Computed values

r2SCAN+rVV10 with HSE06 band edges predicts that F-43m BeS(110) on Pm-3m KZnF3(110) has a barrier height for holes going from BeS to KZnF3 of 2.54 eV and a barrier height for electrons going from KZnF3 to BeS of 0.24 eV. r2SCAN+rVV10 gives triclinic Bi3In2Mg2 (P-1) a density of electronic states at εF of 0.27 per eV per atom. r2SCAN gives orthorhombic CoHfIr (Imma) a main component Vzz of the EFG tensor at Co of -6.09 ×10²¹ V/m². BLYP gives tetragonal ordered MgS0.2Se0.8 (I4/mmm) (-0.75% (001) biaxial strain) a V/N of 21 Å³ per atom. HSE06 + SOC gives holes in ZnIn3AsSe4 (P1) a peak thermoelectric power factor per relaxation time at 300 K for a thermopower magnitude of 100 μV/K or more of 6.9 ×10¹⁰ W/(m K² s). LDA predicts that LaMgGa4 (P6/mmm) (remark: doubtful) has a mean density of states in a window of roughly ±0.2 eV centred on EF of 0.399 states/eV per atom. MS0 gives trigonal MgO3Zn2 (P-3m1) a calculated max. energy gap near EF of 1.951 eV and a calculated gap between the highest occupied and lowest unoccupied levels of 1.951 eV. As measured, MgO3Zn2 (alloy, P63mc) has a band gap of 3.99 eV (film, optical transmission). LDA gives RhCoAl2 (Fm-3m) a mean density of states in a window of roughly ±0.2 eV centred on EF of 0.381 states/eV per atom and a mean Fermi velocity ⟨vF⟩ of 3.971 10⁵ m/s. r2SCAN gives tetragonal CuFeO6Te (P42nm) a mean-field critical temperature of 532 K, a Curie–Weiss temperature of -357 K and a magnon bandwidth W of 207 meV. r2SCAN+rVV10 gives orthorhombic CsNpPdSe3 (Cmcm) a main component Vzz of the EFG tensor at Cs of 7.35 ×10²¹ V/m², a ηQ(Cs) of 0.21, a Cs NQCC (absolute value) of 0.609 MHz and a max. NQR freq. (Cs) of 0.130 MHz. r2SCAN+U gives trigonal CdF6MgMn (P-31c) an energy above hull (E_hull) of 53 meV atom⁻¹ and a mass density of 4.46 g/cm^3. r2SCAN+rVV10 predicts that monoclinic Bi2La4N2S (C2/m) has a ρλ figure of merit along the worst transport axis of 513 ×10⁻¹⁶ Ω m². r2SCAN gives tetragonal EuCmV2O8 (I-4m2) a mh* (∥ c) of 4.6 m_0. r2SCAN+U gives BaNiPuO6 (C2/c) a main component Vzz of the EFG tensor at Ba of -15.9 ×10²¹ V/m², a ηQ(Ba) of 0.31, a Ba NQCC (absolute value) of 90.7 MHz, a max. NQR freq. (Ba) of 46.1 MHz, a main component Vzz of the EFG tensor at Ni of -3.04 ×10²¹ V/m² and a ηQ(Ni) of 0.17. r2SCAN + SOC predicts that holes in the valence band of monoclinic Ge2NaO6Sc (C2/c) has a maximum PF/τ at 300 K of 11 ×10¹⁰ W/(m K² s), a maximum PF/τ at 600 K of 16 ×10¹⁰ W/(m K² s) and a maximum PF/τ at 900 K of 18 ×10¹⁰ W/(m K² s). r2SCAN predicts that monoclinic Cu2Ga5Sc4 (P2/m) has a CIE L* of 76, an a* of 2, a b* value of 1 and a C* of 3. r2SCAN gives orthorhombic CuK2Se4V (Fddd) a V/N of 28 Å³ per atom. In the lab, it shows a volume of 27.39 Å³/atom (293 K, diffraction). r2SCAN+rVV10 with HSE06 band edges predicts that silicon carbide (110) (F-43m) on top of germanium selenide (001) (Pnma) has a barrier height for holes going from SiC to GeSe of -1.08 eV and a barrier height for electrons going from GeSe to SiC of -0.185 eV. r2SCAN+D3(BJ) predicts that Hf2ZrSSe5 (Cm) (+2% biaxial strain in the (001) plane) (remark: without LO-TO splitting) has a highest Γ-point phonon frequency of 283 1/cm. r2SCAN gives monoclinic Ba3MgSn3 (C2/m) an unscreened plasma frequency of 0.79 eV, a vF,rms of 2.56 ×10⁵ m/s, a ρλ of 213 ×10⁻¹⁶ Ω m², a lowest free-carrier plasma energy of 0.54 eV, a maximum plasma frequency of 1.00 eV and a product of bulk resistivity and mean free path (ρ0λ) along the optimal axis of 142 ×10⁻¹⁶ Ω m². r2SCAN+U and HSE06 gives triclinic NiO24P6W3 (P1) (remark: signs depend on the cell's orientation) a piezoelectric strain coefficient d31 of 2.3 pC/N, a piezoelectric strain coefficient d32 of 2.1 pC/N, a piezoelectric strain coefficient d33 of -4.0 pC/N, a piezoelectric strain coefficient d34 of -1.0 pC/N, a piezoelectric strain coefficient d35 of 1.2 pC/N and a piezoelectric strain coefficient d36 of -0.8 pC/N. HSE06 + SOC predicts that trigonal Ag2BaP2Sr (P-3m1) has a thermoelectric power of the undoped crystal at 600 K with density-of-states scattering of 608 μV K⁻¹ and a thermoelectric power of the undoped crystal at 900 K with density-of-states scattering of 412 μV K⁻¹. HSE06 predicts that monoclinic C18H12N2S2 (C2) has a calculated Eg of 3.9 eV. r2SCAN+U predicts that triclinic F2K3O5Pu2 (P-1) has a formation energy of -3.0 eV per atom.